Laboratory data

[measured] CaYb2O4 (Pnma, 28 atoms per cell, diffraction): volume of the unit cell = 374.5 Å³, or 13.37 Å³ per atom
[measured] CuIr2S4 (cuproiridisite, Fd-3m, Z = 8): volume of the unit cell = 976.2 Å³, or 17.43 Å³ per atom
[measured] HfRe2 (C14, P63/mmc, Z = 4): volume of the unit cell = 204 Å³, or 17.00 Å³ per atom
[measured] LuSnAu (F-43m, Z = 4, diffraction): volume of the unit cell = 283 Å³, or 23.58 Å³ per atom